First-principles data

Task: estimate the r²SCAN result for Cu2YLaO2Se2 in P4mm, No. 99.
Answer: k²_max (thickness-shear mode) 9.7 %, max. e31,f (clamped film) 0.82 C/m² and highest figure of merit for piezoelectric energy harvesting 3.7 GPa

Q: What does r2SCAN+rVV10 with HSE06 band edges give for R-3m LiPb(10-11) on Cmce Ta3I7(001) (remark: this method failed a lab check: a barrier's change between two metals on one substrate)?
A: The n-type Schottky barrier height is 0.381 eV and the p-type Schottky barrier height is 0.861 eV.

Task: estimate the HSE12s result for the Au-Ag-In-Sn compound Au2AgIn2Sn in P-4m2, No. 115 (biaxially strained by -0.75% in the (001) plane) (remark: without LO-TO splitting).
Answer: highest-frequency Γ mode without LO–TO splitting 147 cm^-1

Q: What does GGA-PBEsol give for a neutral oxygen monovacancy (v_O) (site 2 of 2) in vanadium indium aluminum oxide VIn2AlO6 in R3, No. 146 (40-site supercell, all Δμ = 0 relative to the elemental phases)?
A: The formation energy E_f is 4.19 eV.

Task: estimate the r2SCAN + SOC result for positive charge carriers (holes) in LiGeBO4 in I-4, No. 82.
Answer: peak thermoelectric power factor per relaxation time at 300 K 31 ×10¹⁰ W/(m K² s), peak thermoelectric power factor per relaxation time at 600 K 38 ×10¹⁰ W/(m K² s) and peak thermoelectric power factor per relaxation time at 900 K 38 ×10¹⁰ W/(m K² s)

Q: What does r2SCAN+rVV10 give for rhombohedral tetracesium lead hexabromide?
A: The band gap pressure coefficient is -66.0 meV/GPa, the computed change in band gap per unit volumetric strain is 0.94 eV, the computed aV (lowest direct gap) is 0.94 eV and the K is 14.3 GPa.
When Cs4PbBr6 (R-3c) is measured, the bulk modulus is 10.5 GPa (single crystal, high-pressure single-crystal XRD).

Task: estimate the evGW0 result for magnesium aluminum oxide spinel in Fd-3m, No. 227 (r²SCAN-relaxed geometry).
Answer: computed bandgap energy 9.07 eV

Task: estimate the r2SCAN+rVV10 result for Al2BaTe2Se2 in Cccm, No. 66.
Answer: energy offset between the first and second valence bands 0.00 eV

Q: What does r²SCAN give for the Ti-Ta-Pt compound TiTaPt2 in P4/mmm, No. 123?
A: The electron occupation of the 3d subshell per titanium atom is 2.9, the occupied Ti 3d band centre relative to EF is -1.90 eV, the electron occupation of the 5d subshell per tantalum atom is 4.0, the occupied Ta 5d band centre relative to EF is -2.70 eV, the electron occupation of the 5d subshell per platinum atom is 8.8 and the occupied Pt 5d band centre relative to EF is -4.32 eV.

Q: What does PBEsol+DMFT give for CoBr3 in C2/m?
A: The largest screened d-shell local moment in the paramagnetic phase is 0.031 μB and the instantaneous d-shell moment (maximum over sites) is 1.229 μB.

Task: estimate the r²SCAN result for the (311) surface of bismuth scandium oxide BiScO4 in Cmmm, No. 65 (terminated by O over O and BiSc, from the bulk band edges).
Answer: E_vac − E_CBM 5.68 eV

Q: What does G0W0@r2SCAN (with r2SCAN's spin-orbit coupling added) give for BaBS3 in P21/c, No. 14?
A: The computed minimum direct band gap (G0W0+SOC) is 4.60 eV and the computed energy of the minimum direct gap above Eg in G₀W₀ with SO coupling is 0.09 eV.

Task: estimate the r²SCAN result for the Ti-Mn-Ru compound TiMnRu2 in P4/mmm, No. 123.
Answer: total magnetic moment per atom 0.82 Bohr magnetons per atom

Task: estimate the r²SCAN result for the chromium aluminum boride Cr2AlB6 in P6/mmm, No. 191.
Answer: unscreened intraband plasma energy 3.43 eV, smallest principal Drude plasma energy ħω_p 3.03 eV, αs (opaque sample) 46 %, visible transmittance T_vis at a film thickness of 10 nm 24 %, width of the energy range where the principal components of Re ε differ in sign 0.00 eV and ⟨ε2^inter⟩ (800–2500 nm) 32

Q: What does PET-OMat-S (machine-learned potential) give for the beryllium zinc selenide Be3ZnSe4 in P-43m, No. 215 (P = 7.5 GPa)?
A: The lowest zone-centre optic mode frequency (negative when imaginary) is 91.30 cm^-1.

Q: What does r²SCAN give for Sr in P63/mmc?
A: The net magnetization is 0.024 T and the spin polarization at EF is -44 %.

Task: estimate the rVV10 result for CaGe2As2 in R-3m.
Answer: enthalpy of formation -0.44 eV/atom

Q: What does r2SCAN+U give for FeCd2SbO6 in R3, No. 146?
A: The effective hole mass parallel to the ab plane is 5.4 m0 and the mh* (∥ c) is 6.5 m0.

Q: What does GGA-PBEsol give for Fe4La2AsPN2 in Amm2, No. 38 (remark: doubtful: it relaxed to a cell whose proportions differ from the given one's by over 8%)?
A: The Poisson's ratio from the Hill-averaged bulk and shear moduli is 0.264, the isotropic aggregate VP is 6.112 km/s, the transverse acoustic velocity vT in polycrystalline form is 3.462 km/s and the ΘD (elastic) is 481.1 K.

Task: estimate the r2SCAN+rVV10 result for the 155Gd Mössbauer resonance in gadolinium neptunium chloride GdNpCl6 in C2, No. 5.
Answer: δ(Gd) relative to the SmPd3 source 0.54 mm/s, quadrupole coupling eQV_zz at the Gd site 1.96 mm/s, zz component of the Gd electric-field-gradient tensor in its principal axis system 4.44 ×10²¹ V/m² and η of the EFG at Gd 0.42

Q: What does r2SCAN+rVV10 with HSE06 band edges give for a substitutional praseodymium impurity at the copper site in AsCuO₄ in C2/m (in equilibrium with the competing phases the host would decompose into) (remark: further charges may be stable)?
A: The E_form (EF at midgap) is 1.86 eV.

Q: What does r²SCAN give for the lithium tantalum oxide Li7TaO6 in R3, No. 146?
A: The (∂Eg/∂T)_V at 300 K is -0.72 meV/K, the zero-point vibrational correction to the bandgap without lattice expansion is -853 meV and the constant-volume vibrational band-gap renormalisation at 300 K is -962 meV.

Q: What does r²SCAN give for the (110) surface of manganese silicide Mn5Si2 in P41212, No. 92 (terminated by Mn8Si2 over Mn)?
A: The magnetization integrated within the sphere around each topmost Mn atom is 3.91 μB.

Task: estimate the r²SCAN result for the La-Ni-Zn-Al compound La2Ni2Zn3Al in Cm, No. 8.
Answer: shear modulus μ 33.0 GPa, Young's modulus 86.8 GPa, ν 0.31, theoretical density 6.90 g/cm³, K 75.3 GPa and Ranganathan–Ostoja-Starzewski anisotropy index 1.1

Task: estimate the HSE06 + SOC result for positive charge carriers (holes) in gallium aluminum nitride GaAlN2 in I-42d, No. 122.
Answer: peak thermoelectric power factor per relaxation time at 300 K 30 ×10¹⁰ W/(m K² s), peak thermoelectric power factor per relaxation time at 600 K 77 ×10¹⁰ W/(m K² s) and peak thermoelectric power factor per relaxation time at 900 K 120 ×10¹⁰ W/(m K² s)

Task: estimate the r2SCAN+rVV10 result for LaCuOS (101) (P4/nmm) grown on BaCu2S2 (001) (Pnma).
Answer: separation work 1.48 J/m^2, shortest nearest-neighbor distance across the interface 2.00 angstrom and interfacial dipole -0.711 eV

Q: What does SCAN+rVV10 give for Ga substituting for Mg in MgCuP in P63/mmc (5.56% Ga)?
A: The density of states within about 0.4 eV of the Fermi energy is 0.088 states/eV per atom.

Q: What does r²SCAN give for the strontium niobium nitride Sr5NbN5 in Pbcm, No. 57 (T/K = 600)?
A: The phonon frequency below which 50% of the heat is carried for a grain size of 100 nm is 55 cm^-1 and the phonon frequency below which 90% of the heat is carried for a grain size of 100 nm is 172 cm^-1.

Q: What does GGA-PBEsol give for Ir2LaSiAs in I4mm, No. 107?
A: The lowest zone-centre optic mode frequency (negative when imaginary) is 96.02 cm^-1, the phonon-limited in-plane resistivity ρab at 300 K is 38.01 μΩ·cm, the c-axis electron-phonon resistivity at 300 K is 15.53 μΩ·cm, the λe-ph is 0.337 and the 300 K electron mean free path is 7.663 nm.

Task: estimate the r²SCAN result for the cobalt germanide Co3Ge2 in P-6m2, No. 187.
Answer: bulk resistivity times mean free path along the axis where the product is largest 27.1 ×10⁻¹⁶ Ω m²

Q: What does AM05 give for the yttrium scandium bismuth telluride Y2Sc2BiTe3 in Cmmm, No. 65 (remark: doubtful: it includes the strain energy of another functional's geometry)?
A: The formation energy referenced to the Cmmm phases of Sc4BiTe3 and Y4BiTe3 is 22.14 meV atom⁻¹.

Task: estimate the r²SCAN result for the Ni3Sn4/Ge (110) interface.
Answer: interface energy 0.72 J/m^2